1. Ag₂BaSnTe₄ (silver barium tin telluride) (space group I-42m): r2SCAN+rVV10 net magnetization 0.00 μB/atom
2. (2/3 ML Sb + 1/3 ML H)/Si(111) under an applied strain of +1.4%: PBEsol (remark: counted from the hydrogen-terminated face) induced surface stress Δσs -1.21 N/m
3. nitrogen-doped CuGaS₂ with a dopant concentration of 10^18.5 cm⁻³, annealed at 375 °C after growth at 950 °C, an anion share of 1, a copper share of 1 and a hydrogen partial pressure of 10^−1.5 bar: VASP (PBEsol) (remark: hydrogen from H2 or its compound with the anion, whichever gives it the lower chemical potential) common logarithm of the number of holes per cubic centimeter 20.87, log₁₀ of the concentration of compensating charges in cm⁻³ 18.5
4. intermetallic La₂Au₂Cd (space group P4/mbm): r2SCAN+rVV10 atomic volume 26.2 Å3/atom
5. GeSi₂ (space group I-4m2), uniaxially strained by -2% along [001]: GLLB-SC hole conductivity effective mass (directional harmonic mean) 0.201 m₀
6. intermetallic LaRh₂Sn₂ (space group P4/nmm): PBEsol net magnetization 0.00 μB/atom
7. YCrSbO6 (space group C2), double counting: following, kelvin: 600: PBEsol+DMFT at 600 K, paramagnetic paramagnetic DFT+DMFT gap 0.3 eV, DMFT long-time local moment along one axis in the paramagnetic state, maximum over sites 2.0 μB, largest DMFT instantaneous local moment m_inst along the spin quantisation axis 2.32 μB
8. B1 TiC: optB88-vdW atomic volume 10.2 Å3/atom [experiment: volume 10.13 Å³/atom (diffraction)]